Simulation summary

Task: estimate the DFT (r2SCAN) result for magnesiocoulsonite (MgO₄V₂) (uniaxial strain ∥ [001]: +1.6%) (remark: not the ground state).
Answer: cell volume per atom 10.6 Å^3/atom
Experiment gives unstrained MgO4V2 (Fd-3m) a volume of 10.66 Å³/atom (diffraction).

Task: estimate the DFT (r2SCAN) result for La3Au2In3 (P-62m).
Answer: real relative permittivity (n² − k²) at 633 nm -8.3 and imaginary dielectric function ε_2(633 nm) 18

Task: estimate the DFT (r2SCAN) result for AsGa₄P₃ (P4̄3m, no. 215).
Answer: r2SCAN band gap without spin-orbit coupling 1.57 eV
As measured, GaP0.75As0.25 (alloy, F-43m) has a band gap of 2.12 eV (300 K, indirect, single-crystal epitaxial film, optical measurement).

Task: estimate the DFT (r2SCAN) result for MnPtTi₂ (P4/mmm, no. 123).
Answer: L* (CIELAB colour) 76, a* value 3, b* 10 and chroma (C*_ab) 11

Task: estimate the DFT (r2SCAN) result for CN₂Ti₄ (Cmcm, no. 63).
Answer: mass density 5.19 g/cm3, decomposition energy (negative if stable) 94 meV/atom, atomization energy per atom 6.56 eV atom⁻¹ and N(E_F) 0.27 per eV per atom

Task: estimate the DFT (r2SCAN) result for Au₆RhZn₁₂ (R3̄m, no. 166).
Answer: ρλ along the worst axis 30.4 ×10⁻¹⁶ Ω m²

Task: estimate the DFT (PBEsol) result for AlAsGaN (P4̄m2, no. 115).
Answer: stiffness matrix element C33 149.1 GPa, stiffness matrix element C44 70.14 GPa, Poisson's ratio from the Hill-averaged bulk and shear moduli 0.301, H_V (empirical estimate) 7.572 GPa, polycrystalline longitudinal elastic wave velocity v_l 6.047 km/s and polycrystalline transverse sound velocity 3.225 km/s

Task: estimate the DFT (r2SCAN) result for CuNi₂Ti₃ (Cmmm, no. 65).
Answer: mean net atomic charge of Ti from Bader analysis 1.27 e, mean net atomic charge of Ni from Bader analysis -1.38 e and mean net atomic charge of Cu from Bader analysis -1.04 e

Q: What does DFT (r2SCAN) give for LiPO3 (P21/c)?
A: The heat of formation is -2.46 eV atom⁻¹.
In the lab, LiPO3 (monoclinic, P2/c) shows a formation enthalpy of -1254.8 kJ/mol, or -2.601 eV/atom (298 K).

Q: What does r2SCAN+rVV10 give for Pu₃Rb₃S₈U (R3̄m, no. 166)?
A: The energy above the hull (EAH) is 6 meV/atom, the atomization energy per atom is 4.87 eV atom⁻¹ and the mass density is 5.47 g/cm3.

Task: estimate the DFT (r2SCAN) result for FeNp (Fd3̄m, no. 227).
Answer: Drude plasma frequency 2.50 eV, Fermi velocity v_F (rms) 2.23 ×10⁵ m/s, ρ·λ 18.9 ×10⁻¹⁶ Ω m² and transport spin polarization 53 %

Q: What does r2SCAN+U+rVV10 give for CsCuFe2I8 (C2/m)?
A: The nearest-neighbour bond length d(Fe–I) is 2.56 angstrom, the nearest-neighbour bond length d(Cu–I) is 2.69 angstrom and the nearest-neighbour bond length d(Cs–I) is 3.84 angstrom.

Q: What does DFT (r2SCAN) give for F₆Fe₃O₆Sb₄ (R3m, no. 160)?
A: The antiferromagnetic-to-paramagnetic transition temperature is 100 K, the T_MFA is 160 K, the paramagnetic Curie temperature θ_p is -171 K, the magnon band width is 22 meV and the maximum spin wave speed c_max is 7.8 km/s.

Task: estimate the DFT (r2SCAN) result for BaGe₃Ni (Cmcm, no. 63).
Answer: zz component of the Ba electric-field-gradient tensor in its principal axis system 4.06 ×10²¹ V/m², Ba-site field-gradient asymmetry parameter 0.11, Ba quadrupolar coupling magnitude 23.2 MHz, highest ν_NQR(Ba) 11.6 MHz, zz component of the Ni electric-field-gradient tensor in its principal axis system 0.46 ×10²¹ V/m² and Ni-site field-gradient asymmetry parameter 0.82

Q: What does DFT (r2SCAN) give for La₅Pb₃Ru (P6₃/mcm, no. 193)?
A: The heat of formation is -0.68 eV atom⁻¹.

Q: What does r2SCAN+rVV10 give for C₁₂H₈CdN₁₀S₂ (Aea2, no. 41)?
A: The CBM effective mass is 2.70 m0.